{"formula": "MoTaTe4", "sg": "No. 31", "xc": "r2SCAN+rVV10", "interband ε2 (3 eV)": 13, "interband ε2 (5 eV)": 12}
{"formula": "LiCaAlN2", "sg": "P21/c", "xc": "r2SCAN", "density [g/cm³]": 2.98, "energy above competing phases [meV/atom]": -23, "cohesive energy [eV/atom]": 4.59}
{"formula": "PtIrNiTi", "sg": "No. 47", "case": "(0 1 0) slab, TiPt termination above NiIr", "xc": "r2SCAN", "work function [eV]": 4.89}
{"formula": "ThRb2Br5Cl", "sg": "No. 107", "xc": "HSE06", "computed band gap [eV]": 5.24}
{"formula": "Hg2MgS3", "sg": "No. 9", "case": "+2.4% [010] uniaxial strain, lateral dimensions fixed", "xc": "CAM-B3LYP", "computed band gap [eV]": 4.07}
{"formula": "IrMn2O6", "sg": "No. 58", "xc": "HSE06", "sizes of the largest moments within atomic spheres (Mn) [μB]": 2.86, "sizes of the largest moments within atomic spheres (Ir) [μB]": 0.54, "sizes of the largest moments within atomic spheres (O) [μB]": 0.17}
{"formula": "tetragonal ZrO2", "case": "sulfur replacing oxygen", "xc": "DD-RSH-CAM", "remark": "further charges may be stable", "transition level above valence band (+2/0) [eV]": 3.19, "transition level below conduction band (+2/0) [eV]": 3.46}
{"formula": "Zn3Pt2Ca2", "sg": "No. 12", "xc": "r2SCAN", "nearest neighbours (Pt–Zn) [Å]": 2.57, "nearest neighbours (Ca–Pt) [Å]": 2.93}
{"formula": "Y6Si5", "sg": "No. 72", "xc": "r2SCAN", "mean Bader charge (Y) [e]": 1.59, "mean Bader charge (Si) [e]": -1.91}
{"formula": "Cu3POSe3", "sg": "No. 8", "xc": "HSE06", "computed band gap [eV]": 1.39}
{"formula": "Ga4N3As", "sg": "No. 8", "xc": "PET-MAD-S 1.6 (machine-learned potential)", "volume [Å³ per atom]": 13.8}
{"formula": "BaGe4O9", "sg": "No. 150", "case": "T/K = 600", "xc": "r2SCAN", "lattice thermal conductivity [W/(m K)]": 2.0, "isotopically pure lattice thermal conductivity [W/(m K)]": 2.0, "lattice thermal conductivity in 100 nm grains [W/(m K)]": 1.8, "lattice thermal diffusivity [mm²/s]": 0.71, "isochoric heat capacity [MJ/(m³ K)]": 2.81, "heat capacity weighted anharmonic linewidth percent of frequency": 3.0}
{"formula": "Y7Mg2Co2", "sg": "Imm2", "xc": "r2SCAN", "elastic constant (C11) [GPa]": 75.2, "elastic constant (C12) [GPa]": 28.6, "elastic constant (C13) [GPa]": 28.7, "elastic constant (C22) [GPa]": 72.3, "elastic constant (C23) [GPa]": 34.5, "elastic constant (C33) [GPa]": 62.7}
{"formula": "MoSi2-type AlCr2", "case": "beryllium replacing aluminum, doped with 11.1% beryllium", "xc": "SCAN", "density of states within about 0.4 eV of the Fermi level [states/eV per atom]": 0.680}
{"formula": "MnNdPO", "sg": "No. 129", "xc": "r2SCAN", "bulk over shear modulus": 1.77, "longitudinal sound speed [km/s]": 4.93, "transverse sound speed [km/s]": 2.80, "mean sound speed [km/s]": 3.11, "Debye temperature [K]": 357, "minimum lattice thermal conductivity [W/(m K)]": 0.87}
{"formula": "TlLaI", "sg": "R-3m", "xc": "r2SCAN+rVV10", "hole mass (in the ab plane) [m_e]": 0.56, "hole mass (along c) [m_e]": 4.0}
{"formula": "SmZrSn", "sg": "P4/nmm", "xc": "r2SCAN", "formation energy [eV per atom]": -0.69}
{"formula": "LaPS4", "sg": "No. 11", "xc": "r2SCAN+rVV10", "gap slope with pressure [meV/GPa]": -199, "computed gap slope with log volume [eV]": 3.66, "computed least direct gap slope with log volume [eV]": 3.03, "hydrostatic bulk modulus [GPa]": 18.4}
{"formula": "TlCuTiTe3", "sg": "P21/m", "xc": "r2SCAN+rVV10", "elastic constant (C11) [GPa]": 45.5, "elastic constant (C12) [GPa]": 20.2, "elastic constant (C13) [GPa]": 32.3, "elastic constant (C22) [GPa]": 79.3, "elastic constant (C23) [GPa]": 24.2, "elastic constant (C33) [GPa]": 58.5}
{"formula": "AlSb", "sg": "No. 136", "case": "[110] axis strained uniaxially by -0.5%", "xc": "LC-ωPBE", "volume [Å³ per atom]": 29.4, "experimental value": "unstrained AlSb (F-43m): volume = 28.86 Å³/atom (diffraction)"}
{"formula": "GaTi10Sb6", "sg": "No. 162", "xc": "r2SCAN", "mean Bader basin volume (Ti) [Å³]": 12.3, "mean Bader basin volume (Ga) [Å³]": 21.7, "mean Bader basin volume (Sb) [Å³]": 27.9}
{"formula": "C12H18ClIrO", "sg": "No. 2", "xc": "r2SCAN+rVV10", "electron effective mass [electron masses]": 9.20}
{"formula": "GaMg2Sr", "sg": "No. 63", "xc": "r2SCAN", "absorption of a small sphere in water (400 to 700 nm) [μm²/μm³]": 15, "absorption of a small sphere in water (700 to 1350 nm) [μm²/μm³]": 4.1}
{"formula": "Mg3SrBa2", "sg": "No. 123", "xc": "r2SCAN", "shear modulus [GPa]": 11.5, "Young's modulus [GPa]": 28.5, "Poisson ratio": 0.23, "density [g/cm³]": 2.99, "hydrostatic bulk modulus [GPa]": 17.9, "universal anisotropy index": 2.0}
{"formula": "InZnAg2Sc4", "sg": "No. 166", "xc": "r2SCAN", "electrons per atom (filled shells, In 5s)": 1.3, "band centre from the Fermi level (filled shells, In 5s) [eV]": -5.98, "electrons per atom (filled shells, In 5p)": 3.0, "band centre from the Fermi level (filled shells, In 5p) [eV]": -2.18}
{"formula": "IrAsTe", "sg": "Pmn21", "case": "-2% biaxial strain in the (100) plane", "xc": "r2SCAN", "longest distance from As to its first shell of neighbours [Å]": 2.633, "strain normal to the (100) plane [%]": 1.400}
{"formula": "ZnBaCl4", "sg": "No. 60", "case": "(0 0 1) slab, Cl termination above Cl and BaZn", "xc": "r2SCAN+rVV10", "surface energy [J/m²]": 0.32}
{"formula": "Zr2SiAs3", "sg": "P-4m2", "xc": "r2SCAN", "volume [Å³ per atom]": 18.6}
{"formula": "CuZr4O2", "sg": "No. 63", "xc": "r2SCAN", "mean Bader basin volume (Zr) [Å³]": 15.8, "mean Bader basin volume (Cu) [Å³]": 21.4, "mean Bader basin volume (O) [Å³]": 10.8}
{"formula": "Ga2CoF9", "sg": "No. 12", "xc": "r2SCAN+U", "bulk modulus [GPa]": 111}
{"formula": "G-phase Al12Mn", "xc": "r2SCAN", "states at the Fermi level per eV per atom of its element (Mn 3d)": 0.58, "states at the Fermi level per eV per atom of its element (Al 3p)": 0.18}
{"formula": "Sn4SrNa2", "sg": "No. 15", "xc": "r2SCAN", "mean Bader charge (Na) [e]": 0.80, "mean Bader charge (Sr) [e]": 1.39, "mean Bader charge (Sn) [e]": -0.75}